First-principles data

Ag2CrF6 (P4_2/mnm); r2SCAN+U; net magnetization 0.18 T; DOS spin polarization at EF 100 %
Mg2HfO4 (C2/m), conduction electrons; HSE06+SOC; Seebeck coefficient α for a doping density of 1e+18/cm³ at 600 K -508 μV K⁻¹; Seebeck coefficient α for a doping density of 1e+19/cm³ at 600 K -312 μV K⁻¹; Seebeck coefficient α for a doping density of 1e+20/cm³ at 600 K -137 μV K⁻¹; Seebeck coefficient α for a doping density of 1e+21/cm³ at 600 K -43 μV K⁻¹
Cs3Cr2Cl7 (I4/mmm); HSE06; computed E_gap 0.57 eV
GdCoSi2 (Cmcm), (010) facet, terminated by Si over Gd; r²SCAN; magnetic moment within the atomic spheres of the uppermost Gd atoms 7.10 μB
CsLiFe2Cl6 (P1); r2SCAN+U+rVV10; largest local spin moment inside an integration sphere 3.48 μB
amorphous Ge13P10Te37S40; r2SCAN+rVV10 (remark: a learned potential made the glass; the alloy has partly unmixed); harmonic phonon specific heat at 100 K 0.213 J/(g K); harmonic phonon specific heat at 150 K 0.258 J/(g K); harmonic phonon specific heat at 200 K 0.286 J/(g K); harmonic phonon specific heat at 250 K 0.302 J/(g K); harmonic phonon specific heat at 300 K 0.313 J/(g K); harmonic phonon specific heat at 400 K 0.325 J/(g K)
Hf2CSe MAX phase; r²SCAN; D_calc 11.73 g cm⁻³; formation energy ΔEcp relative to the most competing phases -99 meV atom⁻¹; cohesive energy 7.02 eV atom⁻¹; D(EF) 0.145 per eV per atom
MgHg4Zn3S8 (P3m1); r²SCAN; harmonic mean of the directional hole effective masses 0.337 mₑ
Hg2SeBrCl (C2/m); r2SCAN+rVV10 shifted to the HSE06 gap; computed onset–gap separation (E_onset − E_gap) 0.25 eV; threshold energy for direct absorption of 10 per micrometer 2.99 eV; α_dir(589 nm) 0.00 per μm; ideal solar cell efficiency η (thickness L = 0.5 μm, direct absorption) 10.4 %
LaGaO3 (P4/mbm); r²SCAN; volume per atom 11.8 Å³/atom [experimental value: LaGaO3 (Pnma): volume = 11.78 Å³/atom (diffraction)]
Hf2ZrPd3 (P4/mmm); r²SCAN; computed electronic band gap Eg with SOC included 0.00 eV
Mo3Ir gate electrode on a-SiO2; r2SCAN with HSE06 band edges (remark: a learned potential made the glass; doubtful); EF − Ev at the interface 4.967 eV